First-principles data

Q: What does hybrid DFT (HSE06) give for rhombohedral MnHfS$_{3}$O$_{12}$ in R3c, no. 161?
A: The computed least direct gap is 5.53 eV and the computed band gap with spin-orbit coupling is 5.47 eV.

Task: estimate the hybrid DFT (HSE06) result for the In–N complex (In$_\text{Zn}$–N$_\text{O}$) in zinc oxide.
Answer: net spin moment (charge +1) 1 μB and net spin moment (charge 0) 0 μB

Measurements on ScAlO3 (Pnma) find a density of 4.28 g/cm³ (perovskite).
Task: estimate the DFT (r2SCAN) result for scandium aluminate perovskite.
Answer: density 4.30 g/cm³, energy above competing phases 14 meV/atom and cohesive energy 6.79 eV/atom

Task: estimate the OFR2 result for Ba3CaSe4 in Pm-3m.
Answer: hole mass (harmonic mean over directions) 0.481 m_e

Task: estimate the DFT (r2SCAN) result for tetragonal VMgF$_{6}$ in I4/mmm, no. 139.
Answer: volume 13.8 Å³/atom

Q: What does DFT (r2SCAN) give for amorphous Si65Y35 oxynitride with 37% N (remark: a learned potential made the glass)?
A: The formation energy is -2.475 eV/atom.

Task: estimate the DFT (r2SCAN) result for monoclinic InAu$_{4}$Ba in C2/m, no. 12.
Answer: colour CIELAB (L*) 83, colour CIELAB (a*) 1, colour CIELAB (b*) 6 and colour CIELAB (C*) 6

Q: What does DFT (LDA) give for trigonal CdLiLaAs$_{2}$ in P3m1, no. 156?
A: The formation energy is -0.92 eV/atom.

Task: estimate the r2SCAN+rVV10 result for amorphous In15Te67Se18 (remark: a learned potential made the glass).
Answer: density 5.728 g/cm³, Young's modulus 23.865 GPa, mean coordination 2.813, mean bond length 2.802 Å and formation energy -0.105 eV/atom

Q: What does DFT (r2SCAN) give for monoclinic TaMg$_{3}$O$_{5}$ in C2/m, no. 12?
A: The formation energy is -2.79 eV/atom.

Q: What does r2SCAN+rVV10 give for monoclinic PaCeLi$_{2}$Te$_{4}$ in P2/m, no. 10?
A: The formation energy is -1.25 eV/atom.

Task: estimate the r2SCAN+U result for monoclinic Hf$_{2}$CrBa$_{3}$O$_{9}$ in C2/m, no. 12.
Answer: shear modulus 110 GPa, Young's modulus 272 GPa, Poisson ratio 0.23, density 7.82 g/cm³, hydrostatic bulk modulus 170 GPa and universal anisotropy index 0.01

Task: estimate the DFT (r2SCAN) result for cubic RhSbSe in P2$_{1}$3, no. 198.
Answer: lattice thermal conductivity in its best direction at 300 K by the Boltzmann equation in r2SCAN 16.13 W/(m K)

Task: estimate the DFT (r2SCAN) result for hexagonal In$_{2}$Ca in P6$_{3}$/mmc, no. 194.
Answer: mean Bader charge (Ca) 1.34 e and mean Bader charge (In) -0.67 e

Task: estimate the DFT (r2SCAN) result for double perovskite RuGdSr$_{2}$O$_{6}$ (at 300 K).
Answer: frequency below which heat is carried in 100 nm grains (50%) 64 cm-1 and frequency below which heat is carried in 100 nm grains (90%) 189 cm-1

Task: estimate the DFT (r2SCAN) result for ZnGeAsP in R3m (at 600 K).
Answer: median speed (heat carriers along the best direction) 2.1 km/s and median lifetime (heat carriers along the best direction) 26 ps

Q: What does HSE06 + SOC give for holes in Ba3P4 in Fdd2?
A: The highest power factor over relaxation time (300 K) is 9.1 ×10¹⁰ W/(m K² s), the highest power factor over relaxation time (600 K) is 20 ×10¹⁰ W/(m K² s) and the highest power factor over relaxation time (900 K) is 26 ×10¹⁰ W/(m K² s).

Q: What does DFT (r2SCAN) give for orthorhombic Ni$_{2}$CoCa$_{2}$As$_{3}$ in Immm, no. 71 (remark: the magnetic order is undecided)?
A: The largest atomic moment is 0.78 μB, the magnetisation is 0.06 T, the size of the spin polarisation at Fermi level is 1 % and the lead of parallel spins over the best other order is 0.0 meV per magnetic atom.

Task: estimate the DFT (r2SCAN) result for orthorhombic Ca$_{4}$N$_{2}$Te in Cmcm, no. 63.
Answer: computed least direct gap 1.21 eV and computed band gap with spin-orbit coupling 1.07 eV

Q: What does hybrid DFT (HSE06) give for trigonal PbLi$_{2}$Cs$_{3}$F$_{9}$ in P$\bar{3}$m1, no. 164?
A: The computed band gap is 4.55 eV.

Q: What does DFT (r2SCAN) give for hexagonal Ru$_{3}$Ta in P$\bar{6}$m2, no. 187 (at 600 K) (remark: metallic, and in good metals electrons carry most of the heat; by r2SCAN, their part is 32 W/(m K) at 300 K; the lattice part leaves out scattering by electrons, so may be too high)?
A: The lattice thermal conductivity (a) is 7.7 W/(m K), the lattice thermal conductivity (b) is 7.7 W/(m K) and the lattice thermal conductivity (c) is 3.1 W/(m K).

Q: What does DFT (r2SCAN) give for monoclinic Ag$_{4}$Cu in C2/m, no. 12?
A: The mean interband ε2 from 800 to 2500 nm is 5.1.

Q: What does r2SCAN+U give for triclinic Ga$_{3}$MnO$_{6}$ in P$\bar{1}$, no. 2?
A: The largest atomic moment is 3.34 μB, the magnetisation is 0.00 T and the lead of parallel spins over the best other order is -11 meV per magnetic atom.

Q: What does r2SCAN+rVV10 give for AgMnTe4 in C2/m?
A: The states at the Fermi level per eV per atom of its element (Ag 4d) is 0.054, the states at the Fermi level per eV per atom of its element (Mn 3d) is 0.27, the states at the Fermi level per eV per atom of its element (Te 5s) is 0.013 and the states at the Fermi level per eV per atom of its element (Te 5p) is 0.44.

In the lab, C10H7Br5O2 (Cc) shows a volume of 14.30 Å³/atom (90 K, diffraction).
Task: estimate the r2SCAN+rVV10 result for C10H7Br5O2 in Cc.
Answer: volume 13.8 Å³/atom

Q: What does hybrid DFT (HSE06) give for cubic Al$_{4}$As$_{3}$Bi in P$\bar{4}$3m, no. 215 (on the lattice of Ga4As3Bi)?
A: The computed band gap is 1.00 eV.

Task: estimate the r2SCAN+U ΔSCF, scaled to measurement result for Ba5(BO3)3Br in P63.
Answer: estimated energy of Ce³⁺'s lowest 4f-5d absorption 3.24 eV

Task: estimate the r2SCAN + SOC result for tetragonal PtPd$_{4}$Fe$_{4}$ in I4/mmm, no. 139.
Answer: spin magnetisation 1.35 T

Task: estimate the DFT (r2SCAN) result for Ca3Y3MgS8 in R-3m.
Answer: states at the Fermi level per eV per atom of its element (Ca 3d) 0.26, states at the Fermi level per eV per atom of its element (Y 4d) 0.60 and states at the Fermi level per eV per atom of its element (S 3p) 0.023

Task: estimate the r2SCAN+rVV10 result for InSn2S6 in P-3m1.
Answer: volume 22.8 Å³/atom

Task: estimate the DFT (r2SCAN) result for orthorhombic AlRu$_{6}$Zr$_{5}$ in Immm, no. 71.
Answer: bulk modulus 195 GPa

Q: What does r2SCAN+U give for monoclinic CeTl$_{2}$LiBr$_{6}$ in P2$_{1}$/c, no. 14?
A: The site moments (Ce) is 1.01 μB.